DFT results

With HSE06 hybrid DFT, we obtain for trigonal titanium zirconium bismuth phosphide (Ti3ZrBi2P2) (space group P3m1) (fixed Hf3ZrBi2P2 cell) a calculated band gap of 0.00 eV.
When Xe (Fm-3m) is measured, the band gap is 9.33 eV (limit of the j=3/2 exciton series). Calculations on fcc Xe (space group Fm-3m) with MGGAC yield a calculated band gap of 8.15 eV.
Calculations on monoclinic Cd2Si2PSb3 (space group C2) with PBEsol0+SOC yield a calculated band gap of 1.63 eV.
With HSE06 hybrid DFT, we obtain for orthorhombic copper palladium silicide (Cu2PdSi) (space group Cmcm) a calculated band gap of 0.00 eV.
Calculations on tetragonal cesium thallium silver chloride (Cs2TlAg3Cl6) (space group P4/mmm) with HSE06 hybrid DFT yield a calculated band gap of 1.99 eV.
With HISS, we obtain for BaCu2As2 (space group P4/nmm) (on the lattice of BaCu2Sb2) a calculated band gap of 0.00 eV.
With r2SCAN+U+rVV10, we obtain for VI2·2H2O (space group P-1) a calculated band gap of 2.68 eV.
Calculations on hexagonal Al6RbSi2F27 (space group P-6m2) with HSE06 hybrid DFT yield a calculated band gap of 9.35 eV.